First-principles data

- molybdenum boride Mo3B2 (P4/mbm, tetragonal): DFT (r2SCAN) Mo root mean square displacement (1D RMSD) at 298 K 0.051 Å, B root mean square displacement (1D RMSD) at 298 K 0.065 Å
- La3SnSi (Cmmm), (021) surface: DFT (r2SCAN) electron work function 3.5 eV
- Ca6N2Te3 (R-3c, rhombohedral), at T = 600 K: r2SCAN+rVV10 frequency below which phonons contribute 50% of κL 48 cm^-1, frequency below which phonons contribute 90% of κL 173 cm^-1
- PbTiO3 (lead titanate) (C2/c, monoclinic), N(O), on the 8f position with (x, y, z) = (0.1, 0.44, 0.92): r2SCAN with HSE06 band edges (3+/2+) CTL above the VBM 0.97 eV, (3+/2+) CTL below the CBM 2.88 eV
- hexagonal Ni3Sn, (10-10)-plane biaxial strain: -0.8%: hybrid DFT (HSE06) theoretical electronic band gap 0.0 eV; vs experiment: unstrained Ni3Sn (P63/mmc): band gap 0 eV (a metal, no gap)
- GaS (gallium(II) sulfide) (Pnnm, orthorhombic): DFT (r2SCAN) electron band mass 0.72 m_0
- VO2 (vanadium dioxide) (I41/amd, tetragonal): DFT (r2SCAN) electronic density of states near the Fermi level (within about 0.4 eV) 0.485 states/eV per atom, spin polarisation near the Fermi level 99.95 %, largest atomic spin magnetic moment 1.127 Bohr magnetons
- R-3m KNdS2(10-14) on Fd-3m Si(100): r2SCAN+rVV10 with HSE06 band edges (remark: 4f levels left out) valence band lineup (KNdS2 measured from Si) -1.85 eV, conduction band lineup (KNdS2 measured from Si) 0.103 eV
- SnMoO2 (C2/m), (001) surface, ending in O over Mo: r2SCAN+rVV10 electron work function 5.9 eV
- indium gallium antimonide In3GaSb4 (P-43m, cubic): r2SCAN+rVV10 indium electric field gradient (Vzz) 1.98 ×10²¹ V/m², asymmetry parameter of the electric field gradient at In 0.00, magnitude of the In quadrupole coupling constant 36.9 MHz, highest zero-field quadrupole resonance frequency of the In nuclei 6.15 MHz, gallium electric field gradient (Vzz) 0.00 ×10²¹ V/m², antimony electric field gradient (Vzz) 3.70 ×10²¹ V/m²
- Mo-Mn-Pt compound MoMnPt6 (P4/mmm, tetragonal): DFT (r2SCAN) average volume of molybdenum atoms by Bader partitioning 12.1 Å3, average volume of manganese atoms by Bader partitioning 9.9 Å3, average volume of platinum atoms by Bader partitioning 16.5 Å3
- Cu-Ag-Zn compound Cu2AgZn (P4/mmm, tetragonal), with the lattice vectors of Pd2AgZn: hybrid DFT (HSE06) wavenumber of the lowest-lying optical phonon at the Brillouin zone centre (negative if imaginary) 92.97 cm^-1